compound	space group	system	method	result	observed
Cu2CdSiS4	Pmn21	-	rVV10	lattice constant a 7.701 angstrom; unit-cell edge length b 6.521 angstrom; cell length c 6.321 angstrom	a = 7.609, b = 6.481, c = 6.249 Å (single crystal, 296 K, single-crystal XRD, on the paper's own axes)
NaInSe2	R-3m	-	vdW-DF-cx	lattice constant a 3.989 angstrom; cell length c 20.994 angstrom	a = 3.972, c = 20.89 Å (CsCl2I type)
Zn2GaMg	Pmma, No. 51	-1% uniaxial strain along [001]	r2SCAN	lattice constant a 4.051 angstrom; unit-cell edge length b 4.034 angstrom; cell length c 7.991 angstrom; volumetric mass density 5.718 g cm⁻³; average nearest-neighbor distance ⟨dNN⟩ 2.726 angstrom; shortest center-to-vertex distance in the Mg coordination polyhedron 2.822 angstrom	-
Sr2Bi3	C2/m, No. 12	Sn atom occupying a Bi lattice site (Sn_Bi) (9-fold site), 1 in 15	r2SCAN	lattice constant a 9.155 angstrom; unit-cell edge length b 9.680 angstrom; cell length c 4.623 angstrom; mean distance between the dopant and its 9 nearest neighbours 3.398 angstrom; volumetric strain based on volume per atom -0.418 %	-
Hf2TiV2S10	P-3m1	Nb substituting for V, 1 in 6	r²SCAN+rVV10	lattice constant a 3.475 angstrom; cell length c 28.79 angstrom; mean distance between the dopant and its 6 nearest neighbours 2.469 angstrom; volumetric strain based on volume per atom 1.214 %	-
ordered Hf0.25Zr0.5Ti0.25S2	P3m1, No. 156	In atom occupying a Ti lattice site (In_Ti), 1 in 4	r²SCAN+D3(BJ)	lattice constant a 3.630 angstrom; cell length c 22.95 angstrom; mean distance between the dopant and its 6 nearest neighbours 2.599 angstrom; volumetric strain based on volume per atom 0.293 %	-
PdCo3GeSi3	R3, No. 146	at 5 GPa	r2SCAN	lattice constant a 6.328 angstrom; cell length c 7.949 angstrom; volumetric mass density 7.952 g cm⁻³; average nearest-neighbor distance ⟨dNN⟩ 2.331 angstrom; shortest center-to-vertex distance in the Pd coordination polyhedron 2.412 angstrom; first-shell Pd bond distance (max.) 2.800 angstrom	-
MgCd4S2Se3	Imm2	+1.5% biaxial strain in the (001) plane	r2SCAN	lattice constant a 4.302 angstrom; unit-cell edge length b 4.311 angstrom; cell length c 29.15 angstrom; volumetric mass density 4.760 g cm⁻³; average nearest-neighbor distance ⟨dNN⟩ 2.576 angstrom; shortest center-to-vertex distance in the Cd coordination polyhedron 2.564 angstrom	-
garnet-type Co3Al2Si3O12	-	-	vdW-DF2	lattice constant a 11.719 angstrom	a = 11.46 Å (diffraction)
tantalum disulfide	-	As atom occupying a S lattice site (As_S) in a sheet, 1 in 24	r2SCAN	lattice constant a 3.390 angstrom; geometric thickness (center to center of the outermost atoms) 3.309 angstrom; mean distance between the dopant and its 3 nearest neighbours 2.586 angstrom; ΔA_atom/A_atom 0.338 %	-
ordered Sn0.4375Ge0.5625	P1, No. 1	-	r2SCAN	lattice constant a 4.289 angstrom; unit-cell edge length b 7.433 angstrom; cell length c 14.73 angstrom	-
Cs2GeP2	Ibam, No. 72	-2.4% biaxial strain in the (100) plane	HSE06	lattice constant a 7.741 angstrom; unit-cell edge length b 14.00 angstrom; cell length c 6.248 angstrom; volumetric mass density 3.927 g cm⁻³; average nearest-neighbor distance ⟨dNN⟩ 2.807 angstrom; shortest center-to-vertex distance in the Ge coordination polyhedron 2.346 angstrom	-
YAu3	Pmmn, No. 59	-	B3LYP	lattice constant a 5.098 angstrom; unit-cell edge length b 6.509 angstrom; cell length c 5.119 angstrom	-
La3ScNi8	Cm, No. 8	-	r2SCAN	lattice constant a 8.802 angstrom; unit-cell edge length b 5.082 angstrom; cell length c 8.852 angstrom	-
CuPS3	C2/m, No. 12	-	HSE06	lattice constant a 10.56 angstrom; unit-cell edge length b 6.596 angstrom; cell length c 7.824 angstrom; volumetric mass density 2.848 g cm⁻³; average nearest-neighbor distance ⟨dNN⟩ 2.093 angstrom; conventional-cell β 125.3 deg	-
ordered Sr0.5Ca0.5F2	P4/mmm, No. 123	-2% biaxial strain in the (001) plane	HSE06	lattice constant a 3.902 angstrom; cell length c 17.21 angstrom; volumetric mass density 3.872 g cm⁻³; average nearest-neighbor distance ⟨dNN⟩ 2.413 angstrom; shortest center-to-vertex distance in the Sr coordination polyhedron 2.464 angstrom; first-shell Sr bond distance (max.) 2.466 angstrom	-
Ti3Cu4	I4/mmm	-0.75% uniaxial strain along [110]	PBEsol	lattice constant a 3.085 angstrom; cell length c 19.67 angstrom; volumetric mass density 7.059 g cm⁻³; average nearest-neighbor distance ⟨dNN⟩ 2.547 angstrom; shortest center-to-vertex distance in the Ti coordination polyhedron 2.577 angstrom; first-shell Ti bond distance (max.) 3.113 angstrom	unstrained Ti3Cu4 (tetragonal, I4/mmm): a = 3.13, c = 19.94 Å
chalcopyrite CuAlS2	I-42d	Hf substituting for Al, 1 in 10	HSE06	lattice constant a 5.339 angstrom; cell length c 10.63 angstrom; mean distance between the dopant and its 4 nearest neighbours 2.448 angstrom; volumetric strain based on volume per atom 1.437 %	-
Ba3Sr3As2PBr3	Cm, No. 8	+3.6% biaxial strain in the (010) plane	r2SCAN	lattice constant a 8.319 angstrom; unit-cell edge length b 13.62 angstrom; cell length c 8.400 angstrom; volumetric mass density 4.050 g cm⁻³; average nearest-neighbor distance ⟨dNN⟩ 3.189 angstrom; shortest center-to-vertex distance in the Ba coordination polyhedron 3.170 angstrom	-
AgCuZnGeTe4	I-4, No. 82	+0.75% biaxial strain in the (001) plane	r2SCAN	lattice constant a 6.176 angstrom; cell length c 12.17 angstrom; volumetric mass density 5.864 g cm⁻³; average nearest-neighbor distance ⟨dNN⟩ 2.610 angstrom; shortest center-to-vertex distance in the Te coordination polyhedron 2.557 angstrom; first-shell Te bond distance (max.) 2.747 angstrom	-
Ca2Pt2In3Sn	Cm, No. 8	Zr atom occupying a Ca lattice site (Zr_Ca) (next to 8 In, 3 Pt and 2 Sn), 1 in 8	r2SCAN	lattice constant a 10.62 angstrom; unit-cell edge length b 4.420 angstrom; cell length c 7.598 angstrom; mean distance between the dopant and its 13 nearest neighbours 3.280 angstrom; volumetric strain based on volume per atom -1.530 %	-
Sr2Ti2Bi2OF2	I4/mmm	-	r2SCAN	lattice constant a 4.107 angstrom; cell length c 21.66 angstrom; volumetric mass density 6.753 g cm⁻³; average nearest-neighbor distance ⟨dNN⟩ 2.443 angstrom; shortest interatomic distance 2.053 angstrom	a = 4.118 Å
Sr4Mg4Ga3Sn	Pm, No. 6	-	r2SCAN	lattice constant a 8.042 angstrom; unit-cell edge length b 4.788 angstrom; cell length c 8.690 angstrom; volumetric mass density 3.849 g cm⁻³; average nearest-neighbor distance ⟨dNN⟩ 3.045 angstrom; conventional-cell β 90.59 deg	-
CaRh2	Fd-3m, No. 227	Ta atom occupying a Ca lattice site (Ta_Ca), 1 in 8	r2SCAN	lattice constant a 7.470 angstrom; mean distance between the dopant and its 16 nearest neighbours 3.055 angstrom; volumetric strain based on volume per atom -1.621 %	-
Nb2Cr3Si	P63/mmc, No. 194	Ta atom occupying a Nb lattice site (Ta_Nb), 25% Ta	r2SCAN	lattice constant a 4.831 angstrom; cell length c 8.107 angstrom; mean distance between the dopant and its 16 nearest neighbours 2.885 angstrom; volumetric strain based on volume per atom -0.196 %	-
tetragonal lead titanate	-	-	HSE06	lattice constant a 3.807 angstrom; cell length c 4.688 angstrom; volumetric mass density 7.405 g cm⁻³; average nearest-neighbor distance ⟨dNN⟩ 1.966 angstrom; shortest center-to-vertex distance in the Ti coordination polyhedron 1.715 angstrom; first-shell Ti bond distance (max.) 1.974 angstrom	a = 3.899, c = 4.153 Å (tetragonal perovskite, 298 K), density 7.9 g/cm³ (single crystal)
MgScCu2	Fm-3m, No. 225	-2% biaxial strain in the (111) plane	r2SCAN	lattice constant a 6.292 angstrom; volumetric mass density 5.241 g cm⁻³; average nearest-neighbor distance ⟨dNN⟩ 2.701 angstrom; shortest center-to-vertex distance in the Cu coordination polyhedron 2.697 angstrom; first-shell Cu bond distance (max.) 2.804 angstrom; strain component in the direction normal to (111) 1.314 %	-
Pb2Se3	R-3c, No. 167	-	r²SCAN+rVV10	lattice constant a 7.309 angstrom; cell length c 19.75 angstrom; volumetric mass density 7.104 g cm⁻³; average nearest-neighbor distance ⟨dNN⟩ 2.869 angstrom; shortest center-to-vertex distance in the Se coordination polyhedron 2.869 angstrom; first-shell Se bond distance (max.) 2.975 angstrom	-
AgPS	Pnma, No. 62	-2.4% biaxial strain in the (001) plane	r2SCAN	lattice constant a 11.71 angstrom; unit-cell edge length b 3.457 angstrom; cell length c 6.025 angstrom; volumetric mass density 4.656 g cm⁻³; average nearest-neighbor distance ⟨dNN⟩ 2.181 angstrom; shortest center-to-vertex distance in the P coordination polyhedron 2.069 angstrom	-
W5B21	P63/m, No. 176	-	LDA	lattice constant a 8.896 angstrom; cell length c 6.276 angstrom	-
In4Al2P5As	P3m1	+0.8% biaxial strain in the (0001) plane	HSE06	lattice constant a 4.122 angstrom; cell length c 20.02 angstrom; volumetric mass density 4.189 g cm⁻³; average nearest-neighbor distance ⟨dNN⟩ 2.482 angstrom; shortest center-to-vertex distance in the In coordination polyhedron 2.537 angstrom; first-shell In bond distance (max.) 2.579 angstrom	-
MgAu5Al	P4/mmm, No. 123	In atom occupying an Au lattice site (In_Au) (12-fold site), 1 in 20	r2SCAN	lattice constant a 4.285 angstrom; cell length c 6.858 angstrom; mean distance between the dopant and its 12 nearest neighbours 2.975 angstrom; volumetric strain based on volume per atom 1.143 %	-